{"formula": "VPd3Au12", "sg": "P4/mmm", "case": "neutral Pd-on-Au antisite (site 2 of 5), 32 atoms per supercell", "xc": "r²SCAN+D3(BJ)", "remark": "doubtful: the average over energy may be far from the value at the Fermi level itself, and can even change the other way", "DOS within ~0.4 eV of E_F [states/eV per atom]": 0.455}
{"formula": "Cu3InSb2", "sg": "Cmcm", "xc": "GGA-PBEsol", "DOS within ~0.4 eV of E_F [states/eV per atom]": 0.367}
{"formula": "titanium monoboride", "sg": "P2_1/m", "xc": "r²SCAN", "DOS within ~0.4 eV of E_F [states/eV per atom]": 0.516, "highest zone-center phonon frequency of the computed cell [cm-1]": 748.1}
{"formula": "LiMoPO", "sg": "Pmma", "xc": "r²SCAN", "DOS within ~0.4 eV of E_F [states/eV per atom]": 0.559}
{"formula": "Mg2Pt9Ru", "sg": "P4/mmm", "xc": "HISS", "DOS within ~0.4 eV of E_F [states/eV per atom]": 0.531}
{"formula": "Zr3Co4Ge4", "sg": "C2/m", "case": "substitutional Zn on the Co site, substituted fraction x = 1/12", "xc": "HISS", "DOS within ~0.4 eV of E_F [states/eV per atom]": 0.301}
{"formula": "Ni2AgTe3", "sg": "P-3m1", "case": "neutral Ag-on-Ni antisite (next to 6 Te), 36 atoms per supercell", "xc": "GGA-PBEsol", "DOS within ~0.4 eV of E_F [states/eV per atom]": 0.387}
{"formula": "Ta2Ni5Pd5", "sg": "Pmmm", "case": "under uniaxial strain of -3% in the [010] direction", "xc": "LDA (VWN)", "DOS within ~0.4 eV of E_F [states/eV per atom]": 0.777}
{"formula": "TaW3Se8", "sg": "P-6m2", "case": "+2% strain along [11-20], no Poisson relaxation", "xc": "rev-vdW-DF2", "DOS within ~0.4 eV of E_F [states/eV per atom]": 0.221, "strain energy E_s [meV/atom]": 4.272, "uniaxial stress (tension positive) [GPa]": 3.318}
{"formula": "TiCr3N4", "sg": "Pm-3m", "xc": "AM05", "remark": "not the ground state", "DOS within ~0.4 eV of E_F [states/eV per atom]": 0.692, "spin polarisation of the electronic states near the Fermi level [%]": 49.57, "largest atomic spin magnetic moment [μB]": 2.376}
{"formula": "Np4AsP3", "sg": "Im-3m", "xc": "LDA (VWN)", "DOS within ~0.4 eV of E_F [states/eV per atom]": 2.483, "spin polarisation of the electronic states near the Fermi level [%]": 84.62, "largest atomic spin magnetic moment [μB]": 3.433}
{"formula": "η-trimanganese dinitride", "sg": "I4/mmm", "case": "under biaxial strain of +1.5% in the (001) plane", "experimental value": "unstrained Mn3N2 (I4/mmm): ordered moment = 3.4 μB (for Mn, 11 K, neutron powder diffraction)", "xc": "TM", "DOS within ~0.4 eV of E_F [states/eV per atom]": 0.419, "largest atomic spin magnetic moment [μB]": 3.456}